{"compound": "ScInAlN3", "space_group": "P3m1, no. 156", "system": "ε_[0001] = +3%, uniaxial", "method": "GW (G0W0@PBEsol)", "computed E_gap [eV]": 2.70}
{"compound": "Ca2Pd2Ge", "space_group": "Fdd2, no. 43", "method": "DFT-r2SCAN", "average volume per atom [Å³ per atom]": 21.4}
{"compound": "(NO2)H3F4", "space_group": "R3", "method": "r²SCAN+D4", "magnetization M [μB per atom]": 0.00}
{"compound": "zinc blende boron phosphide", "method": "MACE-MPA-0 (machine-learned potential)", "average volume per atom [Å³ per atom]": 11.6, "experiment": "volume = 11.77 Å³/atom (diffraction)"}
{"compound": "TiAu4ZnGa2", "space_group": "P4/mmm", "method": "DFT-r2SCAN", "ρ_calc [g/cm³]": 13.17, "decomposition energy ΔEd (compound minus competing phases) [meV atom⁻¹]": 97, "cohesive energy of the solid [eV per atom]": 3.42, "total density of states (TDOS) at EF [per eV per atom]": 0.35}
{"compound": "ZrIrSb", "space_group": "F-43m", "system": "interstitial H", "method": "the study of a defect (r²SCAN+rVV10, against HSE06's band edges)", "E_f(defect) at EF = (EV + EC)/2 for the most favorable chemical potentials [eV]": 1.76, "defect formation energy of interstitial hydrogen in the +1 charge state for EF at the top of the valence band [eV]": 0.72}
{"compound": "LaCo4B4", "space_group": "P42/n, no. 86", "method": "DFT-r2SCAN", "ρ_calc [g/cm³]": 7.23, "decomposition energy ΔEd (compound minus competing phases) [meV atom⁻¹]": 15, "cohesive energy of the solid [eV per atom]": 5.65, "total density of states (TDOS) at EF [per eV per atom]": 0.22}
{"compound": "Zn2MnPd2O8", "space_group": "C2/m, no. 12", "method": "r²SCAN+rVV10", "largest site-resolved magnetic moment [Bohr magnetons]": 2.52, "μ0M [T]": 0.00, "energy by which FM order is favored over the best competing order [meV per magnetic atom]": -1}
{"compound": "Tl2Sr(SeO4)2", "space_group": "R-3m, no. 166", "method": "DFT-r2SCAN", "E_form [eV per atom]": -1.35}
{"compound": "InGa2AlAs4", "space_group": "R3m, no. 160", "method": "DFT-PBEsol", "ρ_calc [g/cm³]": 5.004, "⟨dNN⟩ [angstrom]": 2.471, "a [angstrom]": 4.082, "c-axis length [angstrom]": 40.07, "average distance from the As site to its 4 nearest neighbors [angstrom]": 2.503}
{"compound": "TaPt2Al", "space_group": "P4/mmm, no. 123", "method": "DFT-r2SCAN", "average volume per atom [Å³ per atom]": 15.2}
{"compound": "Al2Se2S", "space_group": "Imm2, no. 44", "method": "r²SCAN+rVV10", "average volume per atom [Å³ per atom]": 23.8}
{"compound": "Si3ON3H", "space_group": "P21, no. 4", "method": "DFT-r2SCAN", "magnetization M [μB per atom]": 0.00}
{"compound": "EuRe2Ru2B4", "space_group": "P-4", "method": "DFT-PBE", "magnetization M [μB per atom]": 0.00}
{"compound": "Ni2ZnGa", "space_group": "Fm-3m", "method": "DFT-r2SCAN", "ρ_calc [g/cm³]": 8.94, "decomposition energy ΔEd (compound minus competing phases) [meV atom⁻¹]": 0, "cohesive energy of the solid [eV per atom]": 3.74, "total density of states (TDOS) at EF [per eV per atom]": 0.50}
{"compound": "RbLaS2", "space_group": "R-3m", "method": "DFT-PBEsol", "Hill-averaged shear modulus GH [GPa]": 23.08, "E_VRH [GPa]": 58.23, "C11 [GPa]": 80.27, "C12 [GPa]": 25.28, "C13 [GPa]": 24.26}
{"compound": "Hf2ZrCN2", "space_group": "P3m1", "method": "DFT-PBEsol", "bulk modulus K [GPa]": 263}
{"compound": "GaN (gallium nitride)", "system": "under uniaxial strain of -3% in the [0001] direction, other dimensions fixed", "method": "PET-OMAD-S (machine-learned potential)", "strain energy [meV atom⁻¹]": 12.13, "σ (uniaxial, tension positive) [GPa]": -11.55}
{"compound": "ThNiIn", "space_group": "P-62m, no. 189", "method": "phonons alone in r²SCAN, at 300 K", "electron mean free path λ at 300 K (r2SCAN) [nm]": 5.2}
{"compound": "Pt3Al", "space_group": "I4/mcm, no. 140", "method": "DFT-r2SCAN", "E_form [eV per atom]": -0.73, "experiment": "Pt3Al (P4/mbm): formation enthalpy = -280 kJ/mol (quoted from the de Boer 1988 and Pretorius 1991 compilations)"}
{"compound": "cadmoselite (cadmium selenide)", "method": "HSE06@PBE", "computed min. direct gap [eV]": 1.434, "experiment": "band gap = 1.75 eV (n-type)"}
{"compound": "Li2SrSiS4", "space_group": "I-42m, no. 121", "method": "HSEsol", "magnetization M [μB per atom]": 0.00}
{"compound": "TiN (titanium nitride)", "system": "ε_[110] = -2.4%, uniaxial", "method": "SevenNet-0 (machine-learned potential)", "remark": "without LO-TO splitting", "highest phonon wavenumber at q = 0 (without LO–TO splitting) [cm-1]": 527}
{"compound": "alpha-beryllium sulfate", "system": "+2% (001) biaxial strain, out-of-plane dimension fixed", "method": "mBJ", "computed min. direct gap [eV]": 10.20}